DFT results

compound  space group  system  functional  remark  result  experimental value
orthorhombic strontium molybdenum trioxide (SrMoO3)  -  (001) plane strained biaxially by +1.6%  PBEsol+DMFT  -  electronic specific heat coefficient 7.870 mJ/(mol K²)  SrMoO3 (Imma): Sommerfeld coefficient = 7.9 mJ/(mol K²) (roughly, from the heat capacity, on single crystals)
Co4Be2Ge3  R-3m  -  PBEsol, harmonic  -  ratio of upper to lower edge frequency of the lowest phonon band gap (PBEsol, 1 if no gap) 1.29; PBEsol zero-point energy 46.7 meV per atom; PBEsol vibrational entropy S_vib at 298 K 216.9 J/(mol K)  -
β-MoB2  R-3m  -  r2SCAN  -  isochoric heat capacity CV at T = 50 K 2.4 J/(mol K); isochoric heat capacity CV at T = 100 K 12.6 J/(mol K); isochoric heat capacity CV at T = 200 K 33.0 J/(mol K); isochoric heat capacity CV at T = 298 K 47.4 J/(mol K); isochoric heat capacity CV at T = 600 K 65.4 J/(mol K); isochoric heat capacity CV at T = 1000 K 71.1 J/(mol K)  -
non-crystalline Ge–Se (36 at.% Ge and 64 at.% Se)  -  -  r²SCAN+rVV10  a learned potential made the glass  vibrational contribution to the entropy at 300 K 4.76 k_B per atom; zero-point energy 28.5 meV per atom  -
BiAs3Se6  P2_1/m  -  r²SCAN+rVV10  -  isochoric heat capacity CV at T = 50 K 110 J/(mol K); isochoric heat capacity CV at T = 100 K 189 J/(mol K); isochoric heat capacity CV at T = 200 K 231 J/(mol K); isochoric heat capacity CV at T = 298 K 241 J/(mol K); isochoric heat capacity CV at T = 600 K 247 J/(mol K); isochoric heat capacity CV at T = 1000 K 249 J/(mol K)  -
LiRhNiGa  F-43m  -  PBEsol+DMFT  -  electronic specific heat coefficient 4.948 mJ/(mol K²)  -
In10IrS10  Pbam  -  r²SCAN+rVV10  -  E_hull 45 meV per atom; cohesion energy 3.72 eV per atom; electronic density of states at the Fermi level N(EF) 0.05 per eV per atom; bare Sommerfeld coefficient 2.3 mJ/(mol K²); density 5.38 g cm⁻³; E_form (SOC) -0.626 eV per atom  -
VNi2Ir2  C2/m  -  r2SCAN  -  E_hull 98 meV per atom; cohesion energy 5.90 eV per atom; electronic density of states at the Fermi level N(EF) 1.27 per eV per atom; bare Sommerfeld coefficient 15.00 mJ/(mol K²); density 14.69 g cm⁻³; E_form (SOC) -0.265 eV per atom  -
Ba3SrPd  Pmn2_1  -  r²SCAN+rVV10  -  E_hull 10 meV per atom; cohesion energy 2.88 eV per atom; electronic density of states at the Fermi level N(EF) 0.49 per eV per atom; bare Sommerfeld coefficient 5.80 mJ/(mol K²); density 3.94 g cm⁻³  -
Cr2Ru3Sn  P4/mmm  with the lattice vectors of Cr2Ru3Al  PBEsol+DMFT  -  electronic specific heat coefficient 44.070 mJ/(mol K²)  -
B2AsP  P-4m2  -  r²SCAN, quasi-harmonic to first order, at constant pressure, with the electrons' part, if any  -  Cp(300 K) from r2SCAN 64.0 J/(mol K)  -
Zr3Ru5Si2  P4/mbm  -  r2SCAN  -  E_hull 0.0 meV per atom; cohesion energy 6.59 eV per atom; electronic density of states at the Fermi level N(EF) 0.19 per eV per atom; bare Sommerfeld coefficient 4.4 mJ/(mol K²); density 8.79 g cm⁻³  -
co-substituted Au7In3 (Pd on 8/42 Au sites, Al on 7/18 In sites)  -  -  r2SCAN  it fails the test of stability  excess volume relative to the pure elements -3.81 %; formation enthalpy -0.3089 eV/atom; energy relative to competing phases 0.0243 eV/atom  -
NaAg3Cl6  Cmmm  -  r²SCAN+rVV10  -  E_hull 41 meV per atom; cohesion energy 2.74 eV per atom; electronic density of states at the Fermi level N(EF) 0.32 per eV per atom; bare Sommerfeld coefficient 7.6 mJ/(mol K²); density 3.84 g cm⁻³  -
Heusler Ru2HfSn  -  -  r2SCAN  -  isochoric heat capacity CV at T = 50 K 23.2 J/(mol K); isochoric heat capacity CV at T = 100 K 62.8 J/(mol K); isochoric heat capacity CV at T = 200 K 88.0 J/(mol K); isochoric heat capacity CV at T = 298 K 94.0 J/(mol K); isochoric heat capacity CV at T = 600 K 98.4 J/(mol K); isochoric heat capacity CV at T = 1000 K 99.2 J/(mol K)  -
SrPdP  I4_1md  uniaxial strain ∥ [100]: -1.5%  PBEsol+DMFT  -  electronic specific heat coefficient 2.880 mJ/(mol K²)  -
Fe2RuIn3  P4/mmm  -  PBEsol+DMFT  -  electronic specific heat coefficient 90.96 mJ/(mol K²)  -
PtNi4  I4/m  (001) plane strained biaxially by +1.6%  PBEsol+DMFT  -  electronic specific heat coefficient 66.85 mJ/(mol K²)  -
Sc3ZnO  Pm-3m  -  PBEsol, harmonic  -  ratio of upper to lower edge frequency of the lowest phonon band gap (PBEsol, 1 if no gap) 1.18; PBEsol zero-point energy 45.2 meV per atom; PBEsol vibrational entropy S_vib at 298 K 132.0 J/(mol K)  -
BiTeSe  C2/m  -  r²SCAN+rVV10  -  phonon contribution to the entropy (T = 50 K) 30.9 J/(mol K); phonon contribution to the entropy (T = 100 K) 67.8 J/(mol K); phonon contribution to the entropy (T = 200 K) 114.6 J/(mol K); phonon contribution to the entropy (T = 298 K) 143.4 J/(mol K); phonon contribution to the entropy (T = 600 K) 195.0 J/(mol K); phonon contribution to the entropy (T = 1000 K) 233.1 J/(mol K)  -
MgIn2TiO6  R3  -  r2SCAN  -  isochoric heat capacity CV at T = 50 K 23 J/(mol K); isochoric heat capacity CV at T = 100 K 69 J/(mol K); isochoric heat capacity CV at T = 200 K 149 J/(mol K); isochoric heat capacity CV at T = 298 K 191 J/(mol K); isochoric heat capacity CV at T = 600 K 232 J/(mol K); isochoric heat capacity CV at T = 1000 K 243 J/(mol K)  -
Hf6VSb2  P-62m  -  PBEsol+DMFT  -  electronic specific heat coefficient 17.775 mJ/(mol K²)  -
Ti3Pd12Zn  P4/mmm  -  r2SCAN  -  E_hull 0.0 meV per atom; cohesion energy 4.65 eV per atom; electronic density of states at the Fermi level N(EF) 0.44 per eV per atom; bare Sommerfeld coefficient 16.6 mJ/(mol K²); density 10.48 g cm⁻³  -
Ni2Al5  C2/c  -  r2SCAN  -  E_hull 46 meV per atom; cohesion energy 4.32 eV per atom; electronic density of states at the Fermi level N(EF) 0.27 per eV per atom; bare Sommerfeld coefficient 4.41 mJ/(mol K²); density 4.23 g cm⁻³  -
Nb4NiBi2  I4/mcm  -  r2SCAN  -  E_hull 28 meV per atom; cohesion energy 5.07 eV per atom; electronic density of states at the Fermi level N(EF) 0.88 per eV per atom; bare Sommerfeld coefficient 14.56 mJ/(mol K²); density 10.12 g cm⁻³; E_form (SOC) -0.058 eV per atom  -
TiIrAl3  P3m1  -  PBEsol+DMFT  -  electronic specific heat coefficient 7.685 mJ/(mol K²)  -
In2Ga3O6N  R3m  -  first-order quasi-harmonic phonons in HSE06 (with r²SCAN's k-mesh correction)  -  mean linear thermal expansivity αV/3 at 300 K from HSE06 5.4 ppm/°C; mean linear thermal expansion coefficient from 300 to 1000 K calculated with HSE06 6.8 ppm/°C; Grüneisen γ (300 K, HSE06) 1.14; HSE06 thermal pressure coefficient at 300 K 3.09 MPa/K; Reuss bound on the bulk modulus at 300 K calculated with the HSE06 hybrid functional 189.0 GPa; specific heat at constant pressure at 300 K calculated with HSE06 229 J/(mol K)  -
Ti4Sb3  I-43d  -  r2SCAN  -  E_hull 30 meV per atom; cohesion energy 4.30 eV per atom; electronic density of states at the Fermi level N(EF) 0.88 per eV per atom; bare Sommerfeld coefficient 14.56 mJ/(mol K²); density 6.73 g cm⁻³; E_form (SOC) -0.536 eV per atom  -
ZrRh5Zn2  I4/mmm  -  r2SCAN  -  E_hull 22 meV per atom; cohesion energy 5.05 eV per atom; electronic density of states at the Fermi level N(EF) 0.48 per eV per atom; bare Sommerfeld coefficient 8.96 mJ/(mol K²); density 10.7 g cm⁻³  -
NiIr2Cu  C2/m  -  r2SCAN  -  E_hull 63 meV per atom; cohesion energy 5.65 eV per atom; electronic density of states at the Fermi level N(EF) 1.03 per eV per atom; bare Sommerfeld coefficient 9.72 mJ/(mol K²); density 16.29 g cm⁻³; E_form (SOC) 0.037 eV per atom  -
Sr4Pt2Bi5  P2/m  -  r²SCAN+rVV10  -  E_hull 55 meV per atom; cohesion energy 3.79 eV per atom; electronic density of states at the Fermi level N(EF) 0.39 per eV per atom; bare Sommerfeld coefficient 10.2 mJ/(mol K²); density 8.70 g cm⁻³; E_form (SOC) -0.791 eV per atom  -
molybdenum monoarsenide (MoAs)  P-6m2  -  PBEsol+DMFT  -  electronic specific heat coefficient 2.382 mJ/(mol K²)  -